Simulation summary

We ran HSE06 on triclinic C10H26Cl2MgN6O8 in P-1, triclinic and found that its theoretical E_gap is 4.51 eV.
We ran mBEEF on the (001) orthorhombic MgB2C2 surface in Pnnm, orthorhombic (8.3 Å thick film) and found that its theoretical E_gap is 1.85 eV.
When tetragonal RuAcSiH in P4/nmm, tetragonal is calculated with HSE06, the theoretical E_gap is 0.00 eV.
We ran LC-ωPBE on β-platinum diiodide and found that its theoretical E_gap is 6.98 eV.
We ran r2SCAN on tetragonal PaTlCs2F8 in I-4m2, tetragonal and found that its theoretical E_gap is 4.28 eV.
We ran DD-r²SCANH with spin-orbit coupling on MgSnN2 in Pna21 and found that its theoretical E_gap is 2.74 eV. In experiments on MgSnN2 (alloy, Fm-3m), the band gap is 2.3 eV.
When CsRbMg2Bi2 in P4mm is calculated with QSGW, the theoretical E_gap is 1.29 eV.
We ran HSE06 on rhombohedral AlZnSbSe in R3m, rhombohedral and found that its theoretical E_gap is 0.99 eV.
When L12 Ru3Nb (+2.4% uniaxial deformation along [110]) is calculated with vdW-DF3-opt1, the theoretical E_gap is 0.00 eV. As measured, unstrained Ru3Nb (phase not stated) has a band gap of 0 eV (a metal, no gap).
We ran DD-RSH-CAM on cubic Rb3TeH in Pm-3m, cubic and found that its theoretical E_gap is 4.43 eV.
When monoclinic C10H5BrCl2N2 in P21, monoclinic is calculated with HSE06, the theoretical E_gap is 4.43 eV.
When CsBiIn2Br6 in R3 is calculated with PBEsol, the theoretical E_gap is 1.71 eV.
We ran HSE06 on monoclinic TiFrSe2 in C2/c, monoclinic and found that its theoretical E_gap is 1.90 eV.
We ran HSE06 on rhombohedral aluminium carbide and found that its theoretical E_gap is 2.15 eV. In experiments on it, the band gap is 2.0 eV (approximate value).
We ran HSE06 on triclinic Zr2ON2 in P1, triclinic and found that its theoretical E_gap is 2.81 eV.
We ran LDA on full-Heusler AlFe2Ta in Fm-3m, cubic (at 16 GPa) and found that its theoretical E_gap is 0.25 eV.
We ran r2SCAN on Sc2Zn3Sn in Fmmm and found that its theoretical E_gap is 0.00 eV.
We ran r2SCAN on tetragonal AlWNbTa in P4mm, tetragonal (1/1 SL) and found that its theoretical E_gap is 0.00 eV.
When triclinic C13H14BClN4O4 in P-1, triclinic is calculated with HSE06, the theoretical E_gap is 4.32 eV.
We ran r2SCAN on orthorhombic V4LuGd3O16 in C222, orthorhombic and found that its theoretical E_gap is 3.34 eV.
We ran optPBE-vdW on tetragonal Pt2Co in I41/amd, tetragonal (in the ferromagnetic phase) and found that its theoretical E_gap is 0.00 eV.
We ran HSE06 on triclinic Hf2ON2 in P1, triclinic and found that its theoretical E_gap is 3.08 eV.
When cubic Np3Ba4KO12 in Im-3m, cubic is calculated with HSE06, the theoretical E_gap is 3.15 eV.
We ran HSE06 on NdMoO4Cl in Pbam (remark: 4f levels left out) and found that its theoretical E_gap is 3.80 eV.